compound  space group  method  formation energy [eV per atom]  measured
Ti2PdC  P63/mmc  r²SCAN  -0.76  -
Ni3Sn-type Al$_3$La  P6$_3$/mmc, #194  optB88-vdW  -0.49  formation enthalpy = -176 kJ/mol (powder, direct calorimetry)
AsSb  C2/m, #12  RPA@r2SCAN  0.01  -
UAcN$_3$  Pm$\bar{3}$m, #221  r²SCAN  -1.61  -